Experimental results

Task: give the experimental result for GeO2 (low-quartz structure, hexagonal, P3121, Z = 3).
Answer: unit cell volume 121 Å³

Q: What unit cell volume has been measured for La4Cu6Mo9O36 (R3c, hexagonal axes, Z = 6, diffraction)?
A: 4820 Å³.

Task: give the experimental result for C10H9N3O2 (P-1, Z = 2, 296 K, diffraction).
Answer: unit cell volume 478 Å³

Q: What unit cell volume has been measured for C7H9BrNS (P-1, Z = 2, 291 K, diffraction)?
A: 427 Å³.